Debye temperature, by material and method

La2Ru5B4 (Fmmm): calculated: r2SCAN 391 K | expt.: 369 K (Sr2Rh5B4-type orthorhombic, ceramic, calorimetric, heat capacity)
beryl (Be3Al2Si6O18): calculated: r2SCAN 804 K | expt.: 799 K (from elastic constants, measured elastic constants)
LaPtSi (I41md): calculated: r2SCAN 248 K | expt.: 239 K (polycrystal, calorimetric, T³ term of the low-temperature heat capacity); 250 K (tetragonal, ordered derivative of alpha-ThSi2 type, ceramic, calorimetric, specific heat)
L12 YPd3 (Pm-3m): calculated: LDA 331 K; PET-OMat-S (machine-learned potential) 286.2 K; r2SCAN 315.4 K; PBEsol 325.9 K; PET-OMAD-S (machine-learned potential) 309.8 K | expt.: 312 K (polycrystal, calorimetric, low-temperature specific heat)
MoP (P-6m2): calculated: SevenNet-0 (machine-learned potential) 426.2 K; PET-OMat-S (machine-learned potential) 596.3 K; r2SCAN 605 K; PBEsol 604 K; PBE 580.9 K | expt.: 573 K (hexagonal WC-type, single crystal, calorimetric, specific heat)
full-Heusler ScPd2Sn: calculated: r2SCAN 265 K | expt.: 277 K (cubic L21 Heusler, ceramic, calorimetric, relaxation calorimetry)
SrAuSi3 (I4mm): calculated: LDA 332 K; HSE06 336 K; PBE0 333 K; r2SCAN 333 K; PBE 310 K | expt.: 410 K (polycrystal, calorimetric, low-temperature specific heat)
Nb2CAs MAX phase (P63/mmc): calculated: revPBE 524 K; LDA 551 K; r²SCANh 574 K; r2SCAN 549 K; HSE06 580 K | expt.: 520 K (211 MAX phase, calorimetric)
B1 KF: calculated: PBEsol 332.9 K; HSE06 330 K; LDA 354 K; PBE0 329 K; PBE 321.3 K | expt.: 336 K (calorimetric, low-temperature limit); 340 K (calorimetric)
rutile MnF2 (P42/mnm): calculated: PBE0 398 K; HSE06 397 K; PBEsol 370.4 K; r2SCAN 386.7 K; LDA 358 K | expt.: 367 K (rutile type, derived from elastic constants); 402.7 K (rutile, 300 K, from elastic constants, Hill average of single-crystal constants, pulse ultrasonic); 397.6 K (rutile, 298 K, from elastic constants, from Hill average sound velocities at room temperature, resonance)
Lu2CoGa8 (P4/mmm): calculated: r2SCAN 325 K | expt.: 301 K (tetragonal, single crystal, calorimetric, heat capacity)
Cr3Rh (Pm-3n): calculated: r2SCAN 443 K | expt.: 460 K (β A15)
BaAgBi (P63/mmc): calculated: PBEsol 184.6 K; r2SCAN 184.4 K; PET-MAD-S 1.6 (machine-learned potential) 185.1 K; PBE 172.3 K; RPBE 173.1 K | expt.: 173 K (single crystal, calorimetric, low-temperature Cp/T fit with T^3 and T^5 terms)
TlNi2S2 (I4/mmm): calculated: PET-OMAD-S (machine-learned potential) 170 K; PBEsol 213.8 K | expt.: 197 K (ThCr2Si2-type tetragonal, single crystal, calorimetric, specific heat at 1 T)
hexagonal TaSi2: calculated: PBEsol 550.9 K; r²SCAN+rVV10 562.9 K; r2SCAN 559 K; PET-OMAD-S (machine-learned potential) 504.9 K | expt.: 552 K (from elastic constants by resonant ultrasound spectroscopy); 465 K (calorimetric, low-temperature specific heat)
Dy2O3 (Ia-3): calculated: r2SCAN 386 K | expt.: 377.9 K (Mn2O3 type, polycrystal, 298 K, from elastic constants)